According to HSE06, rhombohedral LaFeO3 (R-3c) (-3% uniaxial strain along [0001], other dimensions held) has a highest spin moment of any atom of 4.172 μ_B. Measurements on unstrained LaFeO3 (orthorhombic perovskite, Pnma) find an ordered moment of 4.6 μB (for Fe).

At the r²SCAN level, orthorhombic Bi2TiO5 (Cmc21, No. 36) (remark: signs depend on the cell's orientation) shows an ionic contribution to the Pockels coefficient r42 of 5.38 pm/V, an ionic contribution to the Pockels coefficient r23 of 4.58 pm/V, an ionic contribution to the Pockels coefficient r13 of -1.23 pm/V, an ionic contribution to the Pockels coefficient r51 of 0.44 pm/V and an ionic contribution to the Pockels coefficient r33 of 0.15 pm/V.

According to r²SCAN, orthorhombic Ca5Au6Zn (Immm, No. 71) has a N(EF) with SOC of 0.51 per eV per atom.

At the r2SCAN+U level, tetragonal Ag4CuF6 (P4/mnc, No. 128) shows a magnetic moment of 0.09 μB/atom.